Formula & Symmetry & System & Theory & Result & expt. \\
\hline
orthorhombic copper manganese tin sulfide & Fmm2, No. 42 & - & AM05 & net magnetic moment 0.0 μB/atom & Cu2MnSnS4 (I-42m): saturation moment per atom 0.5875 μB (in a saturating field, 1.4 K, vibrating-sample magnetometry) \\
trigonal BaTiP$_{2}$S$_{8}$ & P-3, No. 147 & - & PBEsol & lowest optical phonon at the zone centre (negative if imaginary) 51.62 cm⁻¹ & - \\
Y$_{0.75}$La$_{0.25}$ScO$_{3}$ & Pnma, No. 62 & disordered solid solution & HSE06 & calculated band gap with spin-orbit coupling 6.08 eV; calculated gap bowing 0.61 eV & - \\
orthorhombic Sn$_{4}$SSe$_{2}$Te & Cmmm, No. 65 & - & PBEsol & volume 27 Å³/atom & - \\
orthorhombic calcium orthostannate & Pbam, No. 55 & (001) biaxial strain, ε = +3% & rigid-ion Morse (force field) & lowest optical phonon at the zone centre (negative if imaginary) 80.97 cm⁻¹ & - \\
CrB-type zirconium monosilicide & - & - & r2SCAN & density of states within about 0.2 eV of the Fermi level 0.271 states/eV per atom & - \\
monoclinic ZrAu$_{4}$Ag & C2/m, No. 12 & - & PBEsol & lowest optical phonon at the zone centre (negative if imaginary) 19.78 cm⁻¹ & - \\
orthorhombic FeNiPd$_{4}$ & Cmmm, No. 65 & - & r²SCAN with spin–orbit coupling & orbital moments (spins along c, Ni) 0.057 μB; orbital moments (spins along a, Ni) 0.062 μB & - \\
Y4Au5Zn3 & Pm & - & r2SCAN & mean Bader charge (Y) 1.76 e; mean Bader charge (Au) -1.36 e; mean Bader charge (Zn) -0.08 e & - \\
ZnTc2O8 & P-3m1 & - & r²SCAN+rVV10 & distance to the next valence band 0.00 eV & - \\
cubic Ti$_{2}$NbIr & Fm-3m, No. 225 & - & r2SCAN & wavelength (dip in reflectance) 660 nm; reflectance (dip in reflectance) 54 % & - \\
monoclinic La$_{5}$NbN$_{6}$ & C2/m, No. 12 & - & HSE06 & calculated band gap 0.0 eV & - \\
B1 calcium selenide & - & - & BLYP & volume 28 Å³/atom & - \\
KNiGa2(PO4)3·2H2O & C2/c, no. 15 & at 300 kelvin & r²SCAN+U & frequency below which heat is carried (90%) 231 cm-1 & - \\
monoclinic K$_{2}$Ru$_{3}$O$_{8}$ & C2/m, No. 12 & - & r2SCAN & Curie Weiss temperature -878 K & - \\
tetragonal RuIn$_{3}$ & P4$_{2}$/mnm, No. 136 & - & HSEsol & calculated least direct gap 1.07 eV & - \\